Computed values

[r2SCAN+rVV10] NaAlTe2 [Pna21]: net magnetic moment μ = 0.00 μB/atom
[r2SCAN] CeRuSi [P4/nmm] (remark: the magnetic order is undecided): site magnetic moment (max.) = 0.97 μ_B, net magnetization = 0.24 T, absolute value of the spin polarization at EF = 23 %, energy of the lowest non-ferromagnetic order relative to the ferromagnetic state = 2 meV per magnetic atom
[r2SCAN] Na3Li4Cu2Br11 [P-1]: site magnetic moment (max.) = 0.49 μ_B, net magnetization = 0.00 T, energy of the lowest non-ferromagnetic order relative to the ferromagnetic state = -12 meV per magnetic atom
[r2SCAN] monoclinic ThMn₄As₄ [P2/m]: site magnetic moment (max.) = 4.04 μ_B, net magnetization = 0.00 T, energy of the lowest non-ferromagnetic order relative to the ferromagnetic state = -264 meV per magnetic atom
[PBE+D4] C [Fd-3m], +0.8% uniaxial strain along [001]: volume = 5.7 Å3/atom [measured: unstrained C (Fd-3m): volume 5.67 Å³/atom (diffraction)]
[rev-vdW-DF2] orthorhombic tungsten(VI) dichloride dioxide (WO₂Cl₂) [Pmc2₁], 2D form, 2-layer: cleavage energy = 0.08 J m-2
[PBEsol] Ti₂CSn MAX phase: phonon-limited basal-plane resistivity at room temperature = 10.91 μΩ cm, phonon-induced electrical resistivity in the c direction at room temperature = 25.09 μΩ cm, λep = 0.248, electronic mean free path at room temperature = 10.56 nm
[r2SCAN+rVV10, from the optical spectrum] Cs3PtAu2 [P63/mmc]: ħω_p (Drude) = 3.32 eV
[MACE-MPA-0 (machine-learned potential)] tetragonal In₂Ni [I4/mcm]: C44 = 27.75 GPa, Poisson's ratio from the Hill-averaged bulk and shear moduli = 0.291, polycrystalline longitudinal sound velocity = 3.744 km/s, vt (polycrystal) = 2.032 km/s, θD from elastic constants = 253.5 K
[r2SCAN] orthorhombic Li₃CuO₂ [Ibam] (remark: without LO-TO splitting): highest Γ-point phonon frequency = 618 cm⁻¹
[r2SCAN+U] LiNi2VO4 [P-1]: density = 5.50 g/cc, formation energy ΔEcp relative to the most competing phases = 46 meV/atom
[r2SCAN] cubic Fe₅Co₃ [Im-3m]: site magnetic moment (max.) = 2.96 μ_B, net magnetization = 2.43 T, absolute value of the spin polarization at EF = 9 %, energy of the lowest non-ferromagnetic order relative to the ferromagnetic state = 219 meV per magnetic atom
[PET-OMAD-S (machine-learned potential)] antifluorite lithium sulphide, [110]–[001] shear strain: +4.5%: lowest q = 0 optical phonon frequency ν_opt (minus sign if imaginary) = 308.9 cm⁻¹
[r2SCAN] orthorhombic Cs₃AuSn₄ [Pmmn]: volume = 43.9 Å3/atom
[PBEsol, for one domain at 0 K] orthorhombic disodium phosphate (Na₂HPO₄) [Pmn2₁]: magnitude of d33 along [001] = 10.3 pC/N
[r2SCAN] orthorhombic Sc₂Hf₃Ti₇N₁₂ [Cmmm]: smallest principal plasma frequency ħω_p = 4.82 eV, fraction of incident solar radiation absorbed by a flat surface = 27 %, localised surface plasmon Q factor (−ε1/ε2) for 633 nm light = 3.01, reflectivity at 633 nm = 82 %, reflectivity difference ΔR between polarisations at λ = 633 nm = 9 points, intermediate principal plasma energy normalized to the largest = 0.71
[PBEsol] B2PN [Pmc21]: density = 3.223 g/cc, mean nearest-neighbour distance = 1.690 Å, mean nearest-neighbour (NN) distance of nitrogen for a coordination number of 4 = 1.641 Å, mean nearest-neighbour (NN) distance of phosphorus for a coordination number of 4 = 1.923 Å
[r2SCAN] Li2ZnZrO4 [I-4m2]: ΔEf = -2.58 eV per atom
[PET-OMAD-S (machine-learned potential)] trigonal BaGaSnH [P3m1] (remark: without LO-TO splitting): highest Γ-point phonon frequency = 1151 cm⁻¹
[PBE+D3(BJ)] tetragonal Sr₂CuO₂I₂ [I4/mmm], 2D form, 3-layer: cleavage energy = 0.34 J m-2
[PBE] cubic RhIn₂ [Fm-3m]: computed band gap = 0.00 eV
[revPBE+D3(BJ)] rhombohedral In₃Ga₂AsSb₄ [R3m], (11-20) slab, 6.8 Å thin film: E_vac − E_CBM = 4.10 eV
[PBEsol] rock-salt calcium selenide, +1% uniaxial deformation along [001]: K0 = 51 GPa [measured: unstrained CaSe (Fm-3m): bulk modulus 51 GPa]
[PBEsol] tetragonal titanium orthosilicate (TiSiO₄) [I-4m2], -1.2% uniaxial deformation along [110]: volume = 10.0 Å3/atom
[r2SCAN] hexagonal zirconium monosulfide (ZrS) [P6₃/mmc]: density = 5.78 g/cc, E_coh = 6.08 eV per atom, total DOS at the Fermi energy = 0.419 per eV per atom
[r2SCAN] O3-NaCoO2 [R-3m], +0.5% biaxial strain in the (0001) plane: strain along the (0001) plane normal = -0.301 %
[HSE06@PBE] epsilon-indium monoselenide [P-6m2]: computed lowest direct bandgap = 0.892 eV [measured: band gap 1.31 eV (4 K, near-band-edge photoluminescence peak)]
[DD-RSH-CAM with spin-orbit coupling] hexagonal KSnAs [P6₃mc]: computed band gap = 1.03 eV [measured: band gap 0.65 eV (powder, diffuse reflectance)]
[PBE] trigonal W₂Se₃Te [P3m1]: computed lowest direct bandgap = 1.190 eV
[r2SCAN+U+rVV10] trigonal TiV₂I₆ [P-3m1]: density = 5.08 g/cc, formation energy ΔEcp relative to the most competing phases = 2 meV/atom
[PBEsol] monoclinic rubidium aluminum molybdate (RbAlMo₂O₈) [C2/m]: ΔEf = -2.14 eV per atom
[rSCAN] tetragonal hafnium titanate (HfTiO₄) [I-4m2], (100) slab, 7.8 Å thin film: computed lowest direct bandgap = 3.618 eV